Computed values

crystal, space group, system, theory, remark, result, experiment
Cr4RuIr3, I4/mmm, -, r2SCAN, -, resistivity times mean free path along worst axis 8.36 ×10⁻¹⁶ Ω m², -
monoclinic europium magnesium iridium oxide (Eu2MgIrO6), P21/c, -, HSE06, -, calculated band gap 0.8 eV, -
BiInS, C2/m, "neutral In vacancy, In-rich", r2SCAN+rVV10, -, unrelaxed formation energy 3.57 eV, -
orthorhombic Hf-Pd-In compound HfPd6In5, Cmmm, -, r2SCAN, -, bulk modulus 134 GPa, -
orthorhombic ZnBaTe2O7, Ama2, -, r2SCAN, -, electron density of states mass 3.0 m_e; effective density of conduction states at 300 K 1.3e+20 per cm³; distance to the next conduction band 0.69 eV; hole mass 1.6 m_e; hole density of states mass 3.7 m_e; effective density of valence states at 300 K 1.8e+20 per cm³, -
Sr2Ga3Al, Fmmm, -, r2SCAN, -, interband ε2 (3 eV) 16; interband ε2 (5 eV) 6.0, -
tetragonal Nb-Au compound Nb5Au2, I4/mmm, -, r2SCAN, -, bulk modulus 182 GPa, -
HfO2, P42/nmc, Al on Hf's site, r2SCAN with HSE06 band edges, -, transition level above valence band (+1/-1) 1.36 eV; transition level below conduction band (+1/-1) 5.01 eV, -
1T-molybdenum ditelluride, P-3m1, -, r2SCAN+rVV10, -, density of states within about 0.2 eV of the Fermi level 0.374 states/eV per atom; mean Fermi velocity 3.398 10⁵ m/s, -
Mg2CdS3, Fdd2, "interstitial H, in the growth that favours it most", r2SCAN with HSE06 band edges, -, formation energy with Fermi level at valence band top (charge +1) -0.23 eV; formation energy with Fermi level at valence band top (charge -1) 4.53 eV, -
Zn7Ga, Fm-3m, -, r2SCAN, -, states at the Fermi level per eV per atom of its element (Zn 3d) 0.010; states at the Fermi level per eV per atom of its element (Ga 4s) 0.089; states at the Fermi level per eV per atom of its element (Ga 4p) 0.38, -
tetragonal Cr-Ni-Pd compound CrNiPd2, P4/mmm, -, r2SCAN, -, log moment slope with log volume 1.03; hydrostatic bulk modulus 163 GPa, -
monoclinic thallium chromium uranium selenide (Tl2Cr2USe6), C2/m, -, r2SCAN+rVV10, -, site moments (Cr) 2.97 μB; site moments (U) 2.00 μB, -
C11H10Cl2N4OZn, Fdd2, -, r2SCAN+rVV10, -, elastic constant (C44) 6.9 GPa; elastic constant (C55) 4.5 GPa; elastic constant (C66) 4.5 GPa, -
orthorhombic neodymium titanium telluride (NdTiTe3), Pnma, -, r2SCAN+rVV10, 4f moments left out; the magnetic order is undecided, largest atomic moment 0.91 μB; magnetisation 0.08 T; size of the spin polarisation at Fermi level 90 %; lead of parallel spins over the best other order 1 meV per magnetic atom, -
Y3PdGe3, C2/m, -, r2SCAN, -, shear modulus 57.4 GPa; Young's modulus 143 GPa; Poisson ratio 0.24; density 6.55 g/cm³; hydrostatic bulk modulus 93.1 GPa; universal anisotropy index 0.11, -
monoclinic CuBTeSe, Cc, -, PBEsol, -, transverse speed of sound in a polycrystal 2.779 km/s; elastic Debye temperature 346.2 K, -
monoclinic iron nickel telluride (FeNi2Te4), C2/m, -1% (100) biaxial strain, PBEsol, -, net magnetic moment 0.0 μB/atom, -
tetragonal Ta-Pt-In compound TaPt6In, P4/mmm, -, r2SCAN, "metallic, and in good metals electrons carry most of the heat", bulk over shear modulus 2.60; longitudinal sound speed 4.37 km/s; transverse sound speed 2.20 km/s; mean sound speed 2.47 km/s; Debye temperature 293 K; minimum lattice thermal conductivity 0.77 W/(m K), -
orthorhombic Zr-Co-Zn compound ZrCoZn4, Pmma, -, r2SCAN, -, quadrupole coupling size (Co) 46.6 MHz; highest NQR line (Co) 9.99 MHz, -
niggliite (SnPt), -, -, r2SCAN0, -, volume 20 Å³/atom, volume 19.78 Å³/atom (diffraction)
cubic Mg-Hf-Zn compound MgHfZn2, Fm-3m, -, PBEsol, -, density of states within about 0.2 eV of the Fermi level 0.289 states/eV per atom; mean Fermi velocity 5.909 10⁵ m/s; shear modulus (Hill average) 52.63 GPa; Young's modulus (Hill average) 132.8 GPa; elastic constant C11 138.2 GPa; elastic constant C12 70.43 GPa, -
monoclinic ZnCu2SiTe2S2, C2, -, r2SCAN+rVV10, -, lattice thermal conductivity in its best direction at 300 K by the Boltzmann equation in r2SCAN 6.37 W/(m K); rise in the lattice thermal conductivity in r2SCAN with dispersion forces at 300 K with one isotope of each element 1.76 %, -
triclinic C12H12F6N4Si, P-1, -, r2SCAN+rVV10 shifted to the HSE06 gap, -, refractive index at 589 nm (at 56° from a) 1.49; refractive index at 589 nm (at 35° from c) 1.81; refractive index at 589 nm (at 38° from a) 1.98, -